ScAu2Cd (Fm-3m), with the lattice vectors of CeAu2Cd; r²SCAN+SOC; theoretical electronic band gap: 0.00 eV
OsBr3Cl (Cc); r²SCAN+rVV10; theoretical electronic band gap: 0.19 eV
diyttrium triselenide (C2/m); HSE06; theoretical electronic band gap: 1.97 eV
Mn6GePo4 (I4/mmm); HSE06; theoretical electronic band gap: 1.05 eV
chalcopyrite LiGaTe2 (I-42d); HSE06+D3; theoretical electronic band gap: 2.42 eV; vs measured: band gap = 2.41 eV (chalcopyrite, single crystal, 298 K)
Ba5IrSb2 (Pnma); r²SCAN+rVV10; theoretical electronic band gap: 0.00 eV
HgMnBr3 (C2/m); HSE06; theoretical electronic band gap: 3.20 eV
K2ThTeO6 (Fm-3m); HSE06; theoretical electronic band gap: 5.06 eV
Ba2CaIn2As4 (C2/m); HSE06; theoretical electronic band gap: 0.77 eV
K3Cu3P2 (R-3m); HSE06; theoretical electronic band gap: 2.09 eV
chalcopyrite magnesium silicon diphosphide (I-42d), +2% axial strain in the [100] direction; M06-SX; theoretical electronic band gap: 1.91 eV; vs measured: unstrained MgSiP2 (chalcopyrite, I-42d): band gap = 2.34 eV (UV-vis-NIR transmittance)
lanthanum diphosphide (Fm-3m); HSE06; theoretical electronic band gap: 0.00 eV